Simulation summary

| Formula | Space group | System | measured | Functional | Mean atomic volume [Å3/atom] |
|---|---|---|---|---|---|
| Zr2O | P-3m1, #164 | - | - | r²SCAN | 16.1 |
| ordered SrHf0.25Zr0.75O3 | P-1, #2 | - | - | r²SCAN | 13.8 |
| IrPt2Cu | Pmmm, #47 | - | - | HISS | 14.0 |
| Hf3TcRu2 | P4/mmm | - | - | r²SCAN | 16.9 |
| Pb4CdS3Se2 | I4/mmm, #139 | - | - | rSCAN | 26.7 |
| Zr2AgCu | P4mm, #99 | - | - | GGA-PBEsol | 18.1 |
| rock-salt cadmium monoxide | - | (001) biaxial strain, ε = +0.8% | unstrained CdO (Fm-3m): volume = 12.95 Å³/atom (diffraction) | GGA-PBEsol | 13.1 |
| YGe3 | Cmcm, #63 | - | - | GGA-PBEsol | 20.0 |